Formula; Space group; Case; Theory; Remark; Result; experimental value
Co₄Mn₉Po₃; Cmmm; -; r²SCAN; the magnetic order is undecided; magnetic moment 0.00 μB per atom; -
rock-salt DySe; -; -; r²SCAN; -; "ε_2 at 3 eV excluding the intraband (Drude) term 1.4; ε_2 at 5 eV excluding the intraband (Drude) term 5.4"; -
Ba4SrInAl5; P-6m2; -; r²SCAN; -; "shortest Al–Al distance 2.71 Å; Ba–Al nearest-neighbor distance 3.51 Å; Sr–In nearest-neighbor distance 3.51 Å"; -
CdHg₂S₃; Cc; -; GW (G₀W₀@r2SCAN); -; theoretical E_gap 0.85 eV; -
FeIr₂Si; P4/mmm; -; r²SCAN; -; magnetic moment 0.00 μB per atom; -
CCl₂Hf₂; R3̄m; -; rev-vdW-DF2; -; "crystallographic density D_x 8.22 g/cc; energy above the convex hull of competing phases -88 meV per atom; density of states at the Fermi level 0.26 per eV per atom"; -
Br₄Os; Pbca; -; r2SCAN+rVV10; -; Os–Br nearest-neighbor distance 2.38 Å; -
AuKSn₃; I4mm; -; r²SCAN; -; "average QTAIM atomic volume of K 21.2 Å³; average QTAIM atomic volume of Au 30.6 Å³; average QTAIM atomic volume of Sn 30.0 Å³"; -
Ni₂Si₂Y; I4/mmm; -; r²SCAN; -; incompressibility 146 GPa; -
Cl₆Cs₂LiMn; C2/m; -; r2SCAN+U+rVV10; -; "Mn–Cl nearest-neighbor distance 2.33 Å; Li–Cl nearest-neighbor distance 2.51 Å; Cs–Cl nearest-neighbor distance 3.51 Å"; -
C₄MnSc₃; Immm; -; r²SCAN; -; "shortest C–C distance 1.46 Å; Mn–C nearest-neighbor distance 2.11 Å; Sc–C nearest-neighbor distance 2.34 Å"; -
CsSbS2; P21/c; -; r2SCAN+rVV10 and r2SCAN; -; "band center of the strongest IR absorption 166 cm⁻¹; IR intensity of the most intense mode 273 km/mol; combined IR intensity of all vibrational modes 1422 km/mol; frequency of the highest polar LO mode 374 cm⁻¹"; -
ordered Ba₀.₅Ca₀.₅F; R3̄m; -; r²SCAN; -; "shear modulus G 18.7 GPa; Young's modulus (Y) 48.7 GPa; Poisson's coefficient ν 0.30; crystallographic density D_x 3.40 g/cc; bulk modulus 40.5 GPa; universal anisotropy 0.92"; -
Hf2Ga; I4/mcm; dilute Sc solute; r²SCAN; "it replaces Hf; with a chemical potential of -0.09 eV for the replaced atom"; enthalpy of solution from the pure element 0.26 eV; -
Ga2B4N3P3; C222; -; PET-OMAD-S (machine-learned potential); -; incompressibility 183 GPa; -
CSi₃; P3m1; external pressure of 12 GPa; r²SCAN; doubtful: the cell's symmetry or starting geometry may have kept it from a lower structure; relative volume change -15.04 %; -
Ti4N3; R-3m; -; r²SCAN; -; "ħω_p 3.53 eV; r.m.s. Fermi speed 3.27 ×10⁵ m/s; ρλ 13.7 ×10⁻¹⁶ Ω m²; smallest principal plasma frequency 3.29 eV; Drude plasma energy (maximum over directions) 3.96 eV; figure of merit ρλ along the optimal transport axis 11.3 ×10⁻¹⁶ Ω m²"; -
Sr14Sn3P12; R3; -; r2SCAN+rVV10; -; "energy above the convex hull 0.0 meV per atom; atomization energy per atom 3.95 eV atom⁻¹; crystallographic density D_x 4.07 g/cc; ΔH_f (incl. SOC) -1.182 eV atom⁻¹"; -
BCu₂GaS₄; I4̄; substitutional N impurity at the S site; r2SCAN with HSE06 band edges; further charges may be stable; "(1-/0) defect level above the top of the valence band 0.50 eV; (1-/0) defect level below the bottom of the conduction band 2.58 eV"; -
BrO₃Rb; R3m; electron carriers; HSE06 + spin-orbit coupling; -; "maximum power factor per unit relaxation time (PF/τ) at 300 K 5.9 ×10¹⁰ W/(m K² s); maximum power factor per unit relaxation time (PF/τ) at 600 K 21 ×10¹⁰ W/(m K² s); maximum power factor per unit relaxation time (PF/τ) at 900 K 41 ×10¹⁰ W/(m K² s)"; -
BaO₁₁Ti₅; P2₁/c; -; r2SCANh; -; average volume per atom 11.8 Å^3/atom; volume = 11.77 Å³/atom (diffraction)
InIrPdZn; F4̄3m; -; r²SCAN; -; "In 5s electron count per atom (filled states) 1.2; DOS-weighted average of E − E_F over occupied In 5s states -6.99 eV; In 5p electron count per atom (filled states) 2.4; DOS-weighted average of E − E_F over occupied In 5p states -4.29 eV"; -
F₈IK₂Rb; I4̄m2; -; r2SCAN shifted to the HSE06 gap; -; "optical absorption edge at 1 μm⁻¹ (direct transitions only) 5.61 eV; theoretical absorption threshold measured from the band-gap energy 0.15 eV; optical absorption edge at 10 μm⁻¹ (direct transitions only) 5.61 eV; α at 589 nm (direct transitions only) 0.00 per μm; ideal PCE at 0.5 μm absorber thickness (direct transitions only) 0.0 %"; -
Ag2Sc2S3Se; C2; -2% biaxial strain in the (001) plane; PBEsol; -; "lowest Γ-point phonon frequency excluding acoustic modes (imaginary reported as negative) 10.58 cm⁻¹; orientationally averaged electronic relative permittivity ε_r,∞ 7.210; directionally averaged long-wavelength refractive index 2.685"; -
chalcopyrite N₂SiZn; -; substitutional In impurity at the Zn site, 1 of 8 replaced; r²SCAN; -; "theoretical largest energy gap near the Fermi level 3.220 eV; theoretical HOMO-LUMO gap 0.000 eV"; -
Cu3N; Pm-3m; -; HISS; -; theoretical E_gap 1.25 eV; optical gap = 1.92 eV (anti-ReO3, UV-vis absorption)
La3TlC; Pm-3m; -; r²SCAN; -; D(E_F) with spin-orbit interaction 0.55 per eV per atom; -
AgBr₄CsMg; P2₁/m; -; r2SCAN+rVV10; -; conduction-band effective mass 0.36 m₀; -
NaTl₂; I4/mmm; -; r²SCAN; -; "ε_2 at 0.5 eV excluding the intraband (Drude) term 23; ε_2 at 0.75 eV excluding the intraband (Drude) term 23; ε_2 at 1 eV excluding the intraband (Drude) term 46; ε_2 at 1.25 eV excluding the intraband (Drude) term 22; ε_2 at 1.5 eV excluding the intraband (Drude) term 19; ε_2 at 2 eV excluding the intraband (Drude) term 28"; -
AuBr₂Cl₄Cs₂Cu; I4/mmm; -; HSE06; -; "theoretical min. direct gap 0.93 eV; theoretical SOC-corrected band gap 0.92 eV; theoretical minimum direct band gap with spin-orbit coupling 0.98 eV"; -
Ag₆O₈SSi; I4₁/amd; -; HSE06 + spin-orbit coupling; -; "intrinsic Seebeck coefficient at 600 K -317 μV/K; intrinsic Seebeck coefficient at 900 K -274 μV/K"; -
ordered RuAl₁.₇₅In₁.₂₅; Cm; -; HSE06; -; theoretical E_gap 0.00 eV; -